Calculations on pyrite-type SnO₂ [Pa3̄] (+0.5% uniaxial strain parallel to [111]) with HSE06 hybrid DFT yield a volume per atom of 11.0 Å^3/atom. In experiments on unstrained SnO2 (P42/mnm), the volume is 11.92 Å³/atom (diffraction).

Calculations on La₃Zr₇Ir₄ [C2/m] with r2SCAN meta-GGA yield a spectral width of the indefinite-permittivity range of 0.00 eV and a mean interband ε″ (800–2500 nm) of 46.

Calculations on the (112̄0) face of SrFeSbO₆ [P312] with r2SCAN meta-GGA (remark: may be polar) yield a surface energy per unit area of 1.29 J m⁻².

With r2SCAN meta-GGA, we obtain for TaW₃ [Fm3̄m] an electron–phonon mass-enhancement parameter λ of 0.20, a percentage of the electron-phonon coupling constant λ from the three lowest branches of 30 %, a Tc of 0.00 K, an anisotropic Tc of 0.00 K, a phonon-enhanced Sommerfeld coefficient of 4.4 mJ/(K² mol of formula units) and a spin-summed density of states at the Fermi energy of 0.39 per eV per atom.

With r2SCAN+rVV10, we obtain for Cs₂Rb₃LiI₆ [C2/m] a formation energy relative to the convex hull of 71 meV per atom, a cohesion energy of 2.82 eV/atom, a ρ of 3.74 g/cm3 and a formation energy E_f calculated with spin–orbit coupling (SOC) of -1.606 eV/atom.

With r2SCAN+rVV10, we obtain for MgCdSe₂ [R3m] (T/K = 300) an a-axis lattice thermal conductivity of a single 100 nm grain of 4.8 W m-1 K-1, a single-grain lattice thermal conductivity κl (b axis, 100 nm grain) of 4.8 W m-1 K-1 and a lattice thermal conductivity along the c axis within a single 100 nm grain of 2.9 W m-1 K-1.

With r2SCAN+rVV10, we obtain for Bi(0001) on CaO(001) (rock salt structure) (remark: this method failed a lab check: a work of adhesion's change between two substrates) a work of separation W_sep of 0.36 J m⁻², a W_adh (upper limit 2 × metal surface energy) of 0.36 J m⁻² and a contact angle θ of 81 deg.

Calculations on Ta₃Be₂ [P4/mbm] (fixed Ta₃B₂ cell) with DFT (PBEsol) yield an average nearest-neighbor distance of 2.261 Å and a Be-site bond distance averaged over the first neighbor shell of 1.975 Å.

With r2SCAN+rVV10 with HSE06 band edges, we obtain for Sbᵢ in InAl₂Sb₃ [Cc] (remark: further charges may be stable) an emission FWHM at 300 K for electron capture in charge state 0 of 0.20 eV.

With r2SCAN meta-GGA, we obtain for YbNiSn [Pnma] a G-modulus of 34.2 GPa, a Young's modulus E of 90.2 GPa, a Poisson's ratio (μ) of 0.32, a ρ of 9.68 g/cm3, a bulk modulus under hydrostatic loading of 82.4 GPa and a universal anisotropic index of 0.37.

With r2SCAN meta-GGA, we obtain for RhAgZn₆ [Pmm2] a spectral width of the indefinite-permittivity range of 0.00 eV and a mean interband ε″ (800–2500 nm) of 35.

With r2SCAN meta-GGA, we obtain for AcScO₂S [P4mm] a volume per atom of 19.3 Å^3/atom.

With DFT (PBEsol), we obtain for LaCu₂BiO₂S₂ [P4mm] (fixed LaCu₂BiO₂Se₂ cell) a lowest optical phonon frequency at Γ (imaginary shown as negative) of 33.66 cm⁻¹.

Calculations on Cs₂AgZn(SCN)₅ [Pmn2₁] with r2SCAN meta-GGA yield a B/G of 2.14, a compressional wave velocity of 2.65 km s⁻¹, a shear sound velocity of 1.42 km s⁻¹, a mean sound velocity vm of 1.59 km s⁻¹, a ΘD of 167 K and a minimum lattice contribution to the thermal conductivity of 0.38 W m-1 K-1.

With r2SCAN+rVV10, we obtain for BaYAlSe₄ [P2₁/m] a hole effective mass along b of 0.28 m_e, an effective mass of holes in the [101] direction of 2.9 m_e and a hole effective mass mh* at 16° to the [101̄] axis of 4.1 m_e.

Calculations on AgCd₂AlS₄ [I4̄2m] with r2SCAN meta-GGA yield an a-axis lattice thermal conductivity at 300 K (r2SCAN, phonon BTE) of 2.29 W m-1 K-1, a lattice contribution to the thermal conductivity along b at 300 K (Boltzmann transport, r2SCAN meta-GGA) of 2.29 W m-1 K-1, a lattice contribution to the c-axis thermal conductivity at 300 K from Boltzmann transport theory at the r2SCAN level of 2.11 W m-1 K-1, a thermal-conductivity-weighted median phonon mean free path at 300 K from r2SCAN BTE calculations of 82.7 nm, an average lattice thermal conductivity κL at 300 K without isotope scattering (Boltzmann transport equation, r2SCAN) of 2.24 W m-1 K-1 and a relative weight of four-phonon processes in the scattering of heat-conducting phonons at 300 K (r2SCAN Boltzmann transport) of 28.1 %.